With r2SCAN+U+rVV10, we obtain for NpTiI6 [P-31m] an effective density of states in the valence band at 300 K of 1.3e+20 per cm³, an energy offset ΔE to the next same-spin valence band of 0.17 eV and an absolute energy difference between the majority- and minority-spin VBMs of 0.81 eV.

Calculations on ZrNbAlC [P63mc, no. 186] with DFT-r2SCAN yield a formation energy of -0.7 eV atom⁻¹.

Calculations on Ba4RhAu2 [C2/m, no. 12] with DFT-r2SCAN yield a Fermi-level density of states g(EF) in the presence of SOC of 0.72 per eV per atom.

With DFT-HSE06, we obtain for K3NpO4 [P2/c] a computed Eg^dir of 3.17 eV.

With vdW-DF-C09, we obtain for an Y dopant on a Ba site (YBa) (site 2 of 2) in 6H-BaFeO3 (1 out of 6) a density of states N(E) averaged over approximately EF ± 0.4 eV of 0.346 states/eV per atom, a spin polarization near the Fermi level of -62.59 %, a net spin magnetic moment per cell of 19.35 μB and a maximum atom-resolved spin moment of 3.522 μB.

Calculations on Au4CdHgBr8 [Amm2, no. 38] with DFT-PBEsol (remark: doubtful: it relaxed to a cell whose proportions differ from the given one's by over 8%) yield an average electron effective mass of 0.36 m0.

When CoTe2 (Pnnm) is measured, the volume is 21.60 Å³/atom (diffraction). With r2SCAN+rVV10, we obtain for 1T-CoTe2 an atomic volume of 22 Å3/atom.

Calculations on LaMg2PtGa [I4mm, no. 107] with DFT-r2SCAN yield an average partial charge on lanthanum by Bader partitioning of 1.55 e, an average partial charge on magnesium by Bader partitioning of 1.44 e, an average partial charge on platinum by Bader partitioning of -2.66 e and an average partial charge on gallium by Bader partitioning of -1.77 e.

Calculations on SrY3Rh8 [R3m, no. 160] with DFT-r2SCAN yield a bare conduction-electron plasma energy Ep of 3.96 eV, a minimum unscreened plasma energy over polarizations of 3.74 eV, a lowest plasmon excitation energy of 9.73 eV, a plasmonic quality factor −ε1/ε2 at 633 nm of 0.79, a solar absorptivity of the opaque material of 33 % and a luminous transmittance of a 10 nm thick film of 24 %.

Experiment gives Rh2P (Fm-3m) a volume of 13.90 Å³/atom (diffraction). With DFT-r2SCAN, we obtain for antifluorite Rh2P an atomic volume of 14 Å3/atom.

With HSE06+SOC, we obtain for ZrSnTe4 [Cmc21, no. 36] a c-axis electrical conductivity per relaxation time σ/τ of the undoped material at 300 K of 0.00012 ×10¹⁸ per Ω m s, a c-axis electrical conductivity per relaxation time σ/τ of the undoped material at 600 K of 0.042 ×10¹⁸ per Ω m s and a c-axis electrical conductivity per relaxation time σ/τ of the undoped material at 900 K of 0.36 ×10¹⁸ per Ω m s.

Calculations on the (010) surface of BaMgS2 [Pmmn] (12.5 Å film) with PET-OMat-S (machine-learned potential) yield a surface energy per unit area of 0.5 J/m2.

With MS2, we obtain for ScB2YN4 [Pmm2, no. 25] a computed direct gap Eg,dir of 0.271 eV.

With DFT-HSE06, we obtain for a pair made of a Zn dopant on a Sn site and an O monovacancy (ZnSn–VO) in rutile SnO2 a binding energy of the complex (positive means attraction) for EF = Ev + Eg/2 of 2.60 eV, a binding energy of the complex (positive means attraction) for n-type limit, EF = Ec of 1.79 eV and a binding energy of the complex (positive means attraction) for neutral defects of 5.26 eV.

Calculations on BiCu23GaAs6PS32 [Cm, no. 8] with r2SCANh yield a crystallographic density Dx of 4.58 g cm⁻³.

Calculations on Na2LiBiCl6 [R3, no. 146] with r2SCAN+SOC yield a spin-splitting energy ΔE (VB) of 5 meV, a spin-orbit-induced spin splitting in the conduction band of 19 meV and a spin-splitting parameter α of the conduction band of 0.16 eV Å.